Calculations on tetragonal CoMgLa2 (space group P4/mmm, no. 123) with r²SCAN yield an electron occupation of the 5d subshell per lanthanum atom of 2.6, a normalized first moment of the occupied La 5d projected density of states about EF of -1.61 eV, an electron occupation of the 4f subshell per lanthanum atom of 0.2, a normalized first moment of the occupied La 4f projected density of states about EF of -1.10 eV, an electron occupation of the 3d subshell per cobalt atom of 7.7 and a normalized first moment of the occupied Co 3d projected density of states about EF of -2.00 eV.

Calculations on MnCu4 (space group I4/m) with r²SCAN yield a N_3d(EF) of Mn in states/(eV·Mn atom) of 0.38 and a N_3d(EF) of Cu in states/(eV·Cu atom) of 0.078.

With r²SCAN with spin–orbit coupling, we obtain for tetragonal SnSr2O4 (space group P42/ncm, no. 138) a r2SCAN+SOC band gap of 3.63 eV. In experiments on SnSr2O4 (Cmce), the optical gap is 4.6 eV (roughly, at an unstated temperature, by optical absorption).

With r²SCAN, we obtain for the alpha-V2Zn3O8 (131) surface a specific surface energy of 0.7 J/m².